Simulation summary

| compound | space group | experiment | method | remark | calculated band gap by G0W0 [eV] |
|---|---|---|---|---|---|
| Hf₂Ba₃O₇ | I4/mmm, #139 | - | G0W0@r2SCAN | - | 5.69 |
| cubic indium(III) phosphide | F-43m, #216 | band gap = 1.3 eV (300 K) | G0W0@r2SCAN | - | 1.45 |
| tetradymite Bi₂Te₂S | - | band gap = 0.22 eV (polycrystal, from the Seebeck coefficient against temperature) | G0W0@r2SCAN | - | 0.69 |
| AuBi₂PrO₄ | P4/mmm, #123 | - | G0W0@r2SCAN | 4f levels left out | 1.80 |
| Si4TeS3 | Pmn21 | - | G0W0@r2SCAN | - | 0.42 |